When PbSe (Fm-3m) is measured, the volume is 28.45 Å³/atom (120 K, diffraction). DFT (PBEsol) predicts that rocksalt lead selenide has a volume per atom of 28 Å³/atom.
RPBE gives ordered MnP0.5As0.5 (space group P-6m2) a magnetization M of 1.4 μB per atom.